DFT results

Q: What does rVV10 give for CO₂ in Pa-3 (at 8 GPa)?
A: The volume per atom is 11 Å^3/atom.
In the lab, CO2 (Pa-3) at ambient pressure shows a volume of 14.82 Å³/atom (150 K, diffraction).

Task: estimate the r2SCAN+rVV10 result for ordered Na₀.₇₅Li₀.₂₅At in Cmmm.
Answer: volume per atom 34 Å^3/atom

Task: estimate the PBE0 result for Ni4B3 in Pnma.
Answer: volume per atom 8 Å^3/atom
In the lab, it shows a volume of 8.36 Å³/atom (diffraction).

Task: estimate the DFT-r2SCAN result for Sr₄AlSn₃ in Pmm2.
Answer: volume per atom 35 Å^3/atom

Task: estimate the DFT-r2SCAN result for Ba₂Cu₃InGe₄ in P-4m2.
Answer: volume per atom 21 Å^3/atom

Task: estimate the r2SCAN+rVV10+SOC result for As₂S₂Se in R-3m.
Answer: volume per atom 21 Å^3/atom

Q: What does DFT-r2SCAN give for Sc₃CuAu₂ in P4/mmm?
A: The volume per atom is 19 Å^3/atom.

Q: What does DFT-PBEsol give for PdAg7 in Fm-3m?
A: The volume per atom is 16 Å^3/atom.

Q: What does DFT-PBEsol give for CuCr₄AlSe₈ in F-43m (+2% uniaxial strain along [110])?
A: The volume per atom is 20 Å^3/atom.

Q: What does DFT-r2SCAN give for La3As2Bi in P-3m1?
A: The volume per atom is 32 Å^3/atom.

Q: What does DFT-r2SCAN give for NbAlC in P4/nmm?
A: The volume per atom is 13 Å^3/atom.

Task: estimate the DFT-r2SCAN result for CaHfRh in P4/nmm.
Answer: volume per atom 24 Å^3/atom